First-principles data

According to DFT-HSE06, cotunnite-type tin(II) chloride (Pnma, no. 62) has a calculated bandgap energy of 3.48 eV. Experiment gives it a band gap of 3.9 eV.
According to DD-r²SCANH with spin-orbit coupling, Rb2AgAuC4 (I4/mmm) has a calculated bandgap energy of 4.14 eV.
According to GW (G₀W₀@PBE), trigonal CaCd2P2 (P-3m1, no. 164) has a calculated bandgap energy of 1.45 eV. Experimentally, it has a band gap of 1.58 eV (powder, photoluminescence).
According to DFT-HSE06, orthorhombic CsLiHf2S5 (Cmcm, no. 63) has a calculated bandgap energy of 2.42 eV.
At the DFT-r2SCAN level, tetragonal Zr4RhCu (P4/mcc, no. 124) shows a calculated bandgap energy of 0.00 eV.
At the GW (G₀W₀@LDA) level, galena (PbS) (Fm-3m) shows a calculated bandgap energy of 0.61 eV. When it is measured, the band gap is 0.42 eV (NaCl type, 300 K, direct).
At the DFT-PBEsol level, tetragonal niobium arsenide (I41md, no. 109) shows a calculated bandgap energy of 0.00 eV. Measurements on NbAs (I41md) find a band gap of 0 eV (a metal, no gap).
According to r²SCAN+rVV10, monoclinic Cd4AsSe2Cl (Pm, no. 6) has a calculated bandgap energy of 0.23 eV.